Computed values

The (10-10) face of Cu2GeLa2Si [P-6m2] (a half layer of La termination above CuGe and, on the other side, a half layer of La termination above CuSi) was studied in DFT-r2SCAN, where its mean surface energy equals 1.47 J/m² and its mean tensile surface stress averaged over directions equals -0.1 N/m.
C2/m TaTe2(20-1) on Cmcm LaRh(001) was studied in r2SCAN+rVV10, where its work of separation equals 1.51 J/m², its shortest distance across equals 2.61 Å and its contact potential equals 1.79 eV.
Within DFT-r2SCAN, BaF7Ta [Pa-3] is found to have an elastic constant (C11) of 76.6 GPa, an elastic constant (C12) of 40.2 GPa and an elastic constant (C44) of 32.9 GPa.
Within DFT-r2SCAN, ErCu4Cd [F-43m] is found to have a plasma frequency of 4.84 eV, a rms Fermi velocity of 5.56 ×10⁵ m/s and a resistivity times mean free path of 12.1 ×10⁻¹⁶ Ω m².
Within DFT-r2SCAN, AlAu2Sc2 [P4/mbm] is found to have a quadrupole coupling size (Al) of 5.81 MHz and a highest NQR line (Al) of 1.74 MHz.
Ca4NPTe [Cmcm] (on the lattice of Ca4NAsTe) was studied in DFT-r2SCAN, where its lowest optical phonon at the zone centre (negative if imaginary) equals -36.18 cm⁻¹, its mean electronic relative permittivity equals 6.781 and its long-wavelength refractive index (mean over directions) equals 2.604.
Within HSE06 with spin-orbit coupling, RbBiGeS4 [P21/c] (on the r2SCAN+rVV10 structure) is found to have a calculated band gap of 2.17 eV. Experiment gives RbBiGeS4 (monoclinic) a band gap of 2.23 eV.
AuO6SrTe [C2] was studied in DFT-r2SCAN, where its Neel temperature equals 9.2 K, its mean field temperature equals 27 K, its Curie Weiss temperature equals -27 K, its magnon bandwidth equals 14 meV and its fastest magnon speed equals 12 km/s.
Within r2SCAN+rVV10 shifted to the HSE06 gap, KTl2Cl3 [Immm] is found to have an onset of direct absorption at 1 per μm of 3.94 eV, a calculated onset above band gap of 0.09 eV, an onset of direct absorption at 10 per μm of 4.48 eV, a direct absorption at 589 nm of 0.00 per μm and an efficiency of an ideal solar cell 0.5 μm thick by direct absorption of 0.1 %.
Within DFT-r2SCAN, Ba2O5ScY [Cmc21] is found to have an elastic constant (C11) of 169 GPa, an elastic constant (C12) of 69.7 GPa, an elastic constant (C13) of 34.6 GPa, an elastic constant (C22) of 209 GPa, an elastic constant (C23) of 81.7 GPa and an elastic constant (C33) of 64.7 GPa.
Within r2SCAN+rVV10, RbMnUSe3 [Cmcm] is found to have a field gradient Vzz (Rb) of 1.28 ×10²¹ V/m², a field gradient's asymmetry (Rb) of 0.61, a quadrupole coupling size (Rb) of 4.15 MHz, a highest NQR line (Rb) of 2.20 MHz, a field gradient Vzz (Mn) of -4.24 ×10²¹ V/m² and a field gradient's asymmetry (Mn) of 0.07.
GaMn3Pd12 [P4/mmm] was studied in DFT-r2SCAN, where its log moment slope with log volume equals 0.34 and its hydrostatic bulk modulus equals 165 GPa.
Within DFT-HSE06, a chemically disordered alloy of Ge1−xSnx (x = 0.889) [Fd-3m] is found to have a calculated band gap of 0.00 eV.
Within B3LYP, orthorhombic lanthanum ferrite is found to have an energy of formation of -2.82 eV/atom. Experiment gives LaFeO3 (Pnma) a formation enthalpy of -1374 kJ/mol (298 K).
Within DFT-HSE06, phosphorus-site arsenic in Hf2PSe [R3m] (14.3% As-doped) is found to have a density of states within about 0.4 eV of the Fermi level of 0.467 states/eV per atom.
Oxygen-site carbon in Al3NO3 [R-3m] was studied in r2SCAN with HSE06 band edges (remark: further charges may be stable), where its unpaired electrons (charge -2) equals 0.00.